Simulation summary

r²SCAN+rVV10 run on monoclinic ScSbTe3 (C2/c) finished: net spin moment = 0.00 μB/atom
r²SCAN+D3(BJ) run on orthorhombic silicon(IV) selenide (Ibam), -3% biaxial strain in the (001) plane finished: largest Si–ligand distance in the first coordination shell = 2.279 Å, ε_⊥ (normal to the (001) plane) = 0.145 %
r²SCAN run on Ti3V2Ga3 (P63/mcm) finished: 4p orbital population per Ga atom (occupied states) = 2.6, DOS-weighted average of E − E_F over occupied Ga 4p states = -2.34 eV
r²SCAN run on Y3PdAu2In3 (P-62m) finished: shortest Pd–In distance = 2.77 Å, shortest Au–In distance = 2.93 Å, shortest Y–Au distance = 3.05 Å
DFT-LDA run on tetragonal magnesium selenide (P4_2/mnm) finished: volume = 26.5 Å^3/atom
r²SCAN+rVV10 run on monoclinic Pb2HgO2I2 (C2/m), at 600 K finished: lattice contribution to the thermal conductivity = 0.70 W m⁻¹ K⁻¹, lattice thermal conductivity κ_pure of isotopically pure material = 0.70 W m⁻¹ K⁻¹, κ_L at 100 nm grain size = 0.63 W m⁻¹ K⁻¹, lattice thermal diffusivity = 0.44 mm²/s, heat capacity at constant volume (C_v) = 1.58 MJ/(m³ K), heat-capacity-weighted anharmonic phonon linewidth as a percentage of frequency = 7.9
HSE06+SOC run on junction between Zn0.5625Cd0.4375Se0.375Te0.625 and InAs (substrate: InAs(110)) (remark: this method failed a lab check: barrier for electrons) finished: CBM of the second layer relative to the first layer = -0.854 eV
r²SCAN run on orthorhombic Mn2Pd3Cu (Pmmm) finished: bulk elastic modulus = 151 GPa
r²SCAN run on CaSi in contact with Si(001), with interfacial P finished: interface energy = 0.41 J/m²
DFT-LDA run on trigonal magnesium dibromide (P-3m1) finished: formation energy = -1.52 eV per atom [measured: formation enthalpy = -1.811 eV/atom (powder, 298 K, solution calorimetry)]
r²SCAN+rVV10 run on CsTaH2Cl8 (P-1) finished: m_e* (DOS) = 4.8 m0, conduction band effective density of states N_c at 300 K = 2.6e+20 cm^-3, energy separation between the two lowest conduction bands = 0.09 eV, effective mass (holes) = 5.6 m0, density of states effective mass of holes = 6.9 m0, valence-band effective DOS at 300 K = 4.6e+20 cm^-3
r²SCAN run on tetragonal Hf3Ge (P4_2/n), (001) face, Ge (out of HfGe) termination above Hf (out of HfGe), Hf, 2 Hf, Hf and HfGe finished: outward relaxation of surface Ge atoms relative to the slab center = 0.00 Å